With r2SCAN meta-GGA, we obtain for BiRhTe (P2_1/c) a volume per atom of 24.5 A^3/atom.
Calculations on Ni2SnPb7 (C2) with r2SCAN meta-GGA yield a volume per atom of 27.1 A^3/atom.
Calculations on BiGaF6 (R-3) with DFT-LDA yield a volume per atom of 13.4 A^3/atom.
With HSE06+D3, we obtain for alpha-nitrogen (N) (at 3 GPa) a volume per atom of 16.0 A^3/atom.
With r2SCAN meta-GGA, we obtain for Ni4Pt3 (R3) a volume per atom of 12.9 A^3/atom.
With r2SCAN meta-GGA, we obtain for NbPSe (Immm) a volume per atom of 17.6 A^3/atom. As measured, it has a volume of 17.15 Å³/atom (diffraction).
Calculations on SrHgF4 (Cmcm) with HSE06 hybrid DFT yield a volume per atom of 18.7 A^3/atom.
Calculations on zinc-blende GeSi with r2SCAN meta-GGA yield a volume per atom of 21.3 A^3/atom.
Calculations on ScAl2N3 (I-4m2) (-1.5% uniaxial strain along [100]) with GAM yield a volume per atom of 11.8 A^3/atom.
Calculations on BaSr3Pd (I4mm) with r2SCAN meta-GGA yield a volume per atom of 47.9 A^3/atom.
Calculations on Heusler TbPd2Sn with r2SCAN meta-GGA yield a volume per atom of 19.3 A^3/atom. As measured, it has a volume of 19.10 Å³/atom (diffraction).
With DFT-LDA, we obtain for cubic diamond (carbon) (+2.4% uniaxial strain along [111]) a volume per atom of 5.7 A^3/atom. Measurements on unstrained C (Fd-3m) find a volume of 5.67 Å³/atom (diffraction).